compound & space group & system & method & remark & result & experiment \\
\hline
chalcopyrite MgSiAs2(101) & - & outermost layer half a layer of As, subsurface Mg, from the bulk band edges & r2SCAN & - & surface ionization energy 4.8 eV & - \\
AcRhSiN & P4/nmm, #129 & - & r2SCAN & - & EFG tensor eigenvalue Vzz for Ac -21.9 ×10²¹ V/m²; Ac quadrupolar asymmetry parameter ηQ 0.00; EFG tensor eigenvalue Vzz for Rh 1.87 ×10²¹ V/m²; Rh quadrupolar asymmetry parameter ηQ 0.00; EFG tensor eigenvalue Vzz for Si -2.01 ×10²¹ V/m²; Si quadrupolar asymmetry parameter ηQ 0.00 & - \\
Ba4CrTa3O12 & Im-3m & - & r2SCAN+U & - & calculated SOC-corrected band gap 0.00 eV & - \\
SrSi2-type BaSi2 & - & - & r2SCAN & - & E_hull 21 meV per atom; cohesive energy of the solid 4.23 eV/atom; volumetric mass density 4.20 g/cm3 & BaSi2 (orthorhombic BaSi2 type, Pnma): density = 3.54 g/cm³ \\
t-ZrO2 & - & silver at an interstitial site & r2SCAN with HSE06 band edges & further charges may be stable & zero-phonon energy for electron capture at a centre of charge +2 4.19 eV; relaxation energy E_rel (electron capture, initial charge +2) 1.09 eV; ⟨ħω⟩ (e⁻ capture, initial q = +2) 56 meV; lower-bound estimate of the Huang–Rhys parameter S for electron trapping in charge state +2 19.6; classical barrier for nonradiative electron capture in the +2 charge state 2.20 eV; peak emission energy Eem for electron capture at charge +2 (if radiative) 3.10 eV & - \\
Sc6Sn2N(111) & Fm-3m, #225 & t_film = 10.3 Å & PBEsol & - & surface energy σ 1.2 J m-2 & - \\
CuRh2Se4 & Fd-3m, #227 & ε_biax = -0.75% in the (100) plane & r2SCAN & - & DOS within ~0.4 eV of EF 0.443 states/eV per atom; energy relative to the unstrained structure 0.888 meV per atom; direction-averaged in-plane stress σip (positive for tension) -0.896 GPa & - \\
Fm-3m Fe3Al(110) on Im-3m Cr(110) & - & - & r2SCAN+rVV10 & - & work of separation 5.05 J m-2; shortest nearest-neighbour distance across the interface 2.48 Å; Φ(Fe3Al) − Φ(Cr) -0.0598 eV & - \\
Tl4NpS4 & C2/m, #12 & - & r2SCAN+rVV10 & - & me* 5.40 m₀ & - \\
Sr3ScHf2As6 & C2/m, #12 & - & r2SCAN+rVV10 & - & CIE 1976 lightness 69; a* (CIELAB colour) -4; CIELAB b* 11; C* value in CIELAB color space 11 & - \\
Lu2S3 & Pnma, #62 & - & r2SCAN+D3(BJ) & - & calculated energy band gap 0.9 eV & Lu2S3 (R-3c): band gap = 3.44 eV (295 K, optical absorption edge) \\
Y2MnCo3 & P63/mmc, #194 & - & r2SCAN & - & ρλ along the worst axis 18.6 ×10⁻¹⁶ Ω m²; degree of spin polarization of the current 43 % & - \\